Simulation summary

OFR2 gives fcc platinum a volume of 15.1 Å³/atom. In experiments on it, the volume is 15.09 Å³/atom (diffraction).